Computed values

In the lab, Li (Fm-3m) shows a volume of 21.35 Å³/atom (diffraction). We ran r2SCAN+D4 on fcc metallic lithium and found that its volume per atom is 20.9 Å³ per atom.
We ran r2SCAN+rVV10 on cubic Hf2ReTi [Fm-3m, no. 225] and found that its volume per atom is 18.3 Å³ per atom.
Measurements on LaS (Fm-3m) at ambient pressure find a volume of 24.24 Å³/atom (diffraction). When rock-salt lanthanum monosulfide [Fm-3m, no. 225] (at 1.5 GPa) is calculated with PBE+D3, the volume per atom is 24.3 Å³ per atom.
Experiment gives unstrained NbC (Fm-3m) a volume of 11.16 Å³/atom (diffraction). We ran PET-OMAD-S (machine-learned potential) on rock-salt niobium(IV) carbide (-1.2% uniaxial strain along [110]) and found that its volume per atom is 11.0 Å³ per atom.